Simulation summary

Zr<sub>5</sub>Y in #8 by r2SCAN → Drude plasma frequency 3.02 eV, Fermi velocity v<sub>F</sub> (rms) 3.59 ×10⁵ m/s, figure of merit ρ<sub>0λ</sub> 21.0 ×10⁻¹⁶ Ω m², lowest plasma frequency ω<sub>p</sub> 2.74 eV, Drude plasma energy (maximum over directions) 3.42 eV, ρλ product along the best axis 16.9 ×10⁻¹⁶ Ω m²
CrAgSe<sub>2</sub> in #160 by r2SCAN → net spin moment 0.00 Bohr magnetons per atom; vs observed: saturation moment per atom = 0.7 μB (hexagonal delafossite-type, polar R3m, single crystal, in a saturating field, pulsed-field magnetization)
β-Ga<sub>2</sub>O<sub>3</sub>, Ca<sub>Ga</sub>–Cl<sub>O</sub> complex by PBE0 → E<sub>b</sub> (energy released on pairing) for Ca<sub>Ga</sub><sup>1+</sup> + Cl<sub>O</sub><sup>1+</sup> -> (Ca<sub>Ga</sub>–Cl<sub>O</sub>)<sup>2+</sup> 0.08 eV, E<sub>b</sub> (energy released on pairing) for Ca<sub>Ga</sub><sup>0</sup> + Cl<sub>O</sub><sup>1+</sup> -> (Ca<sub>Ga</sub>–Cl<sub>O</sub>)<sup>1+</sup> 0.20 eV, E<sub>b</sub> (energy released on pairing) for Ca<sub>Ga</sub><sup>1-</sup> + Cl<sub>O</sub><sup>1+</sup> -> (Ca<sub>Ga</sub>–Cl<sub>O</sub>)<sup>0</sup> 0.49 eV
AgCa<sub>2</sub>F<sub>6</sub> in #2 by r²SCAN and HSE06 → highest polar LO phonon frequency 495 cm^-1
V<sub>3</sub>C<sub>2</sub> in #167 by r2SCAN → superconducting T<sub>c</sub> for a Coulomb pseudopotential of 0.10 12 K, superconducting T<sub>c</sub> for a Coulomb pseudopotential of 0.16 6.5 K
Rh4ZnAl5 in P4/mmm by r2SCAN → reflectance at a wavelength of 450 nm 50 %, reflectance at a wavelength of 550 nm 52 %, reflectance at a wavelength of 633 nm 57 %, reflectance at a wavelength of 650 nm 57 %
Al<sub>3</sub>Mn<sub>4</sub>Ti<sub>2</sub> (10-13) in #164 by r2SCAN → surface energy γ 1.74 J m-2
La3PdN in Pnma by r2SCAN → per-atom electron population of the occupied N(2p) states 3.9, band center ε_2p − E<sub>F</sub> of occupied N states -2.88 eV
Li4NH in I41/a, at 300 K by r2SCAN → frequency at 50% cumulative lattice thermal conductivity for 100 nm grains 125 cm^-1, frequency at 90% cumulative lattice thermal conductivity for 100 nm grains 314 cm^-1
scheelite-type LuVO4 in I41/a, Mg on Lu's site, in the growth that favours it most by r²SCAN with HSE06 band edges → defect formation energy at the valence band maximum (q = +1) 1.43 eV, defect formation energy at the valence band maximum (q = -1) 3.23 eV
CaNi2F6 in P-31m, at 300 K by r²SCAN+U → frequency at 50% cumulative lattice thermal conductivity 74 cm^-1, frequency at 90% cumulative lattice thermal conductivity 205 cm^-1
Ta4Nb2W3 in P-3m1 by r2SCAN → N_5d(E<sub>F</sub>) of Ta in states/(eV·Ta atom) 0.74, N_4d(E<sub>F</sub>) of Nb in states/(eV·Nb atom) 1.12, N_5d(E<sub>F</sub>) of W in states/(eV·W atom) 0.66